orthorhombic In₄GaAs₅ (Imm2) by vdW-DF2 -> average volume per atom 31.1 Å³/atom
monoclinic Zr₂Se₃Te (C2/m), +0.5% uniaxial strain along [010] by HSE06+D3 -> average volume per atom 27.6 Å³/atom
orthorhombic Mg₃FeGe₂O₈ (Pmc2₁) by r2SCAN+U -> average volume per atom 11.1 Å³/atom
tetragonal BaMn₂Sn₂ (I4/mmm) by GGA-PBEsol -> average volume per atom 24.4 Å³/atom
tetragonal Nb₅Cu₄Si₄ (I4/m) by r²SCAN -> average volume per atom 14.3 Å³/atom [experiment: volume = 14.38 Å³/atom (diffraction)]
orthorhombic Ta₂TiNi₆Al₃ (Immm) by r²SCAN -> average volume per atom 12.9 Å³/atom
tetragonal LaW₂Si₂C (P4/mmm) by MS1 -> average volume per atom 16.2 Å³/atom
monoclinic Tl₂ZnV₃F₁₂ (C2/m) by r2SCAN+U -> average volume per atom 15.8 Å³/atom
orthorhombic PtCuPS₂ (Cmc2₁) by GGA-PBEsol -> average volume per atom 16.2 Å³/atom
cubic Zn₃MnSe₄ (P4̄3m) by r²SCAN -> average volume per atom 23.4 Å³/atom
orthorhombic AgBiSnSe₄ (Imma) by r2SCAN+rVV10 -> average volume per atom 27.6 Å³/atom
PtAu2Bi6 (P-31m) by r2SCAN+rVV10 -> average volume per atom 28.3 Å³/atom
tetragonal Ti₇Ru (I4/mmm) by HISS -> average volume per atom 16.3 Å³/atom
cubic FeCoBe₂ (Fm3̄m), no spin by r²SCAN -> average volume per atom 8.6 Å³/atom
orthorhombic Mg₄Zn₄SeTe₇ (Pmm2) by HSE -> average volume per atom 30.5 Å³/atom
tetragonal Zr₄WN₄ (I4/m) by r²SCAN -> average volume per atom 12.7 Å³/atom